Laboratory data

Experiments find that Sr3Sc(BO3)3 (R-3, hexagonal axes, 96 atoms per cell) has a conventional cell volume of 1171 Å³.
Experiment gives Sm(OH)3 (hexagonal, P63/m, Z = 2) a conventional cell volume of 127.5 Å³.
Experiment gives C3H6ON6 (P21/c, 64 atoms per cell, 295 K, diffraction) a conventional cell volume of 653.8 Å³.
Experiments find that TiU2 (hexagonal, P6/mmm, 3 atoms per cell) has a conventional cell volume of 57.83 Å³.
Experiment gives CaSiO3 (P-1, 30 atoms per cell, diffraction) a conventional cell volume of 397 Å³.
Experiments find that LiNbO3 (R3c, hexagonal axes, Z = 6, 293 K, diffraction) has a conventional cell volume of 318.8 Å³.
Experiment gives CsSmSiS4 (P212121, Z = 4, powder XRD refinement) a conventional cell volume of 758.4 Å³.
Experiments find that U(Al2Fe)4 (I4/mmm, Z = 2, 295 K) has a conventional cell volume of 383.9 Å³.
Experiments find that C4H2CuN2O2 (C2/c, 88 atoms per cell, 293 K, diffraction) has a conventional cell volume of 961.6 Å³.
Experiments find that YCo4B4 (P42/nmc, 18 atoms per cell, 298 K) has a conventional cell volume of 177.3 Å³.
Experiments find that MnFe2O4 (spinel, Fd-3m, Z = 8, 293 K) has a conventional cell volume of 614.1 Å³.
Experiments find that ThGa2 (ThSi2 type, I41/amd, 12 atoms per cell) has a conventional cell volume of 264.5 Å³.
Experiment gives Sc2Co (I4/mcm, Z = 4, diffraction) a conventional cell volume of 228.5 Å³.
Experiment gives FeS2 (pyrite, Pa-3, Z = 4, polycrystal, natural mineral in ore, XRD Rietveld refinement) a conventional cell volume of 158.4 Å³.
Experiment gives In2Pt (Fm-3m, 12 atoms per cell, diffraction) a conventional cell volume of 257.7 Å³.
Experiment gives RbH (rock salt, Fm-3m, 8 atoms per cell) a conventional cell volume of 221.4 Å³.
Experiment gives CaS (cF8, Fm-3m, 8 atoms per cell) a conventional cell volume of 183.3 Å³.
Experiment gives ZrSiO4 (scheelite type, I41/a, Z = 4) a conventional cell volume of 234.5 Å³.
Experiments find that KNaP2H2O7 (P-1, 52 atoms per cell, diffraction) has a conventional cell volume of 675.7 Å³.
Experiment gives NiTi (CsCl type, Pm-3m, 2 atoms per cell) a conventional cell volume of 27.27 Å³.
Experiments find that KHg2 (Imma, 12 atoms per cell, diffraction) has a conventional cell volume of 366.6 Å³.
Experiments find that SmAl20Cr2 (Fd-3m, Z = 8, 293 K, diffraction) has a conventional cell volume of 3039 Å³.
Experiments find that Nd4Re2O11 (P42/n, Z = 4, diffraction) has a conventional cell volume of 900 Å³.
Experiment gives PrOI (PbFCl type, P4/nmm, 6 atoms per cell) a conventional cell volume of 152.9 Å³.